DFT results

With r2SCAN, we obtain for Cd₈Ge₄Sr₃ [I4/mmm] a G of 31.5 GPa, a Young's modulus (Y) of 78.8 GPa, a Poisson coefficient of 0.25, a mass per unit volume of 6.58 g/cm³, a K of 52.7 GPa and an A^U of 0.12.

With r2SCAN, we obtain for MgTi2Pt2 [P4/mbm] an optical reflectivity R at 450 nm of 49 %, an optical reflectivity R at 550 nm of 58 %, an optical reflectivity R at 633 nm of 56 % and an optical reflectivity R at 650 nm of 57 %.

Calculations on BiGaO₃ [Pbcm] with r2SCAN+U+rVV10 yield a calculated E_gap of 2.66 eV.

Calculations on Sc3Zr3PdTe2 [P-62m] with r2SCAN yield a 3d-projected local density of states at the Fermi level per eV per scandium atom of 1.25, a 4d-projected local density of states at the Fermi level per eV per zirconium atom of 1.09, a 4d-projected local density of states at the Fermi level per eV per palladium atom of 0.20, a 5s-projected local density of states at the Fermi level per eV per tellurium atom of 0.010 and a 5p-projected local density of states at the Fermi level per eV per tellurium atom of 0.054.

Calculations on W7Ge3 [P4/mmm] with r2SCAN yield a formation energy from the elements of 0.08 eV atom⁻¹.

Calculations on As₂CoO₄ [P4₂/m] with r2SCAN+U yield a highest lattice vibrational frequency of 816 cm⁻¹, a ⟨ω_ph⟩ of 340 cm⁻¹, a Debye temp. (from avg. phonon frequency) of 652 K, a width of the largest phonon bandgap of 66 cm⁻¹, a zero-point energy of 63.2 meV/atom and a gravimetric heat capacity at constant volume (298 K) of 0.498 kJ/(kg K).

Calculations on Y6CO5 [C2/m] with r2SCAN yield an avg. Bader charge (Y) of 1.74 e, an avg. Bader charge (C) of -2.46 e and an avg. Bader charge (O) of -1.59 e.

Calculations on the (01-12) surface of Y2W3O12 [R-3c] with r2SCAN yield a valence band maximum below the vacuum level of 8.26 eV.

With r2SCAN, we obtain for η′-Cu₆Sn₅ a compression modulus of 94 GPa. When it is measured, the bulk modulus is 84.4 GPa (ultrasonic pulse-echo).

Calculations on the Si_Sc-Si_Sc associate in C-type O₃Sc₂ with HSE06 (remark: some electrons of Si_Sc–Si_Sc(-4) may be the host's own) yield a binding energy of the complex for n-type limit, E_F = E_c (positive if bound) of 1.19 eV.

With r2SCAN, we obtain for Al₂F₉In [P321] an electronic contribution to the dielectric constant of 2.02, an ε_ionic of 3.03, an optical refractive index of 1.42, a linear birefringence of 0.016, a reflectance in the transparent region below the gap of 0.030 and an electronic polarisability of 8.89 Å³ per formula unit.

With r2SCAN, we obtain for Ca2Cu4ZnGe3 [P-4m2] a reflection dip wavelength λ_dip of 400 nm and a dip reflectivity R_dip of 36 %.

With PBE, we obtain for Ni3P [I-4] a formation energy from the elements of -0.45 eV atom⁻¹. Experiment gives it a formation enthalpy of -0.5187 eV/atom (298 K, relative to white phosphorus).

Calculations on NiIn4C2 [P-3] (no spin) with r2SCAN yield a formation energy from the elements of -0.04 eV atom⁻¹.

Calculations on CoLa₄Ru [P2₁/c] with r2SCAN yield a width of the energy range where the principal components of Re ε differ in sign of 0.00 eV and a mean ε2 over 800–2500 nm (interband only, no Drude term) of 35.

With r2SCAN+U, of the electrons alone, at long wavelengths, we obtain for GaO₉V₃ [C2/m] a linear birefringence of 0.315 and an optical refractive index of 2.312.

Calculations on the Li_Al-Li_Al associate in wurtzite AlN with r2SCAN (remark: Li_Al–Li_Al(-4) may not be converged; Li_Al–Li_Al can rearrange into a lower defect) yield a lowest calculated energy vs. the NN pair (charge -4, separation 4.37 Å) of -0.89 eV.

Calculations on Ni5Ir2Ga [Fmmm] with r2SCAN yield a width of the energy range where the principal components of Re ε differ in sign of 0.00 eV and a mean ε2 over 800–2500 nm (interband only, no Drude term) of 65.

With r2SCAN+rVV10, we obtain for MgNa₂Te₂ [Ibam] an electron effective mass m* of 0.23 mₑ.

Calculations on AlH₄KO₁₄P₄ [P-1] with r2SCAN with spin–orbit coupling yield a hole-band spin splitting of 0.00 meV, a k-linear spin-splitting coefficient of the valence band of 0.00 eV Å, a SOC-induced conduction-band spin splitting of 0.00 meV and a k-linear conduction-band spin-splitting coefficient of 0.00 eV Å.

With r2SCAN, we obtain for YRhInAl4 [P4/mmm] an electronic density of states at the Fermi level N(E_F) of 0.25 per eV per atom.

Calculations on Cl₈HgMn₃ [R-3m] with r2SCAN+U+rVV10 yield a distance to the convex hull of 15 meV/atom, a mass per unit volume of 3.81 g/cm³ and a formation energy with SOC of -1.401 eV atom⁻¹.

With r2SCAN, we obtain for FeRuY [Imma] a logarithmic volume derivative of the magnetic moment of 1.18 and a K of 129 GPa.

With r2SCAN, we obtain for CuNbPtZn [F-43m] a real part of the dielectric function at 633 nm of -4.6 and an optical dielectric constant (imaginary part, 633 nm) of 25.

With r2SCAN, we obtain for Ag₃In₂Mg₄ [C2/m] a real part of the dielectric function at 633 nm of -24 and an optical dielectric constant (imaginary part, 633 nm) of 18.

With r2SCAN, we obtain for the (110) surface of Sr3Hg2 [P4/mbm] (ending in half a plane of Sr over Sr) a surface energy per unit area of 0.53 J/m^2.

Calculations on amorphous AlYSiON (14.9 at.% Al, 12.6 at.% Y, 11.8 at.% Si, 52.9 at.% O and 7.9 at.% N) with r2SCAN+rVV10 (remark: a learned potential made the glass) yield a harmonic specific heat at 100 K of 0.213 kJ/(kg K), a harmonic specific heat at 150 K of 0.339 kJ/(kg K), a harmonic specific heat at 200 K of 0.443 kJ/(kg K), a harmonic specific heat at 250 K of 0.527 kJ/(kg K), a harmonic specific heat at room temperature of 0.593 kJ/(kg K) and a harmonic specific heat at 400 K of 0.686 kJ/(kg K).

With r2SCAN, we obtain for CCa₂Ge₂Ir₂ [C2/m] an Im ε_inter at ħω = 3 eV of 12 and an Im ε_inter at ħω = 5 eV of 7.6.

With r2SCAN, we obtain for AsN₂PTi₄ [P-6m2] a lightness (L*) of 79, an a* of 0.00, a CIELAB yellow-blue coordinate b* of 1 and a CIELAB chroma C* of 1.

Calculations on AsRh₃Y [I4mm] with r2SCAN yield an Im ε_inter at ħω = 3 eV of 16 and an Im ε_inter at ħω = 5 eV of 6.3.

With r2SCAN, we obtain for Al₄Ni₅Ti [P4/mmm] a 3d-projected local density of states at the Fermi level per eV per titanium atom of 1.38, a 3d-projected local density of states at the Fermi level per eV per nickel atom of 0.57 and a 3p-projected local density of states at the Fermi level per eV per aluminum atom of 0.25.

With r2SCAN, we obtain for CuGaMg [Imma] an unscreened free-electron (Drude) plasma energy of 6.25 eV, a minimum unscreened plasma energy over polarizations of 5.70 eV, a lowest-energy plasmon of 13.80 eV, a negative of the ratio of the real to the imaginary part of the permittivity at 633 nm of 0.87, a solar-weighted absorptance of an optically thick sample of 26 % and a luminous transmittance of a 10 nm thick film of 16 %.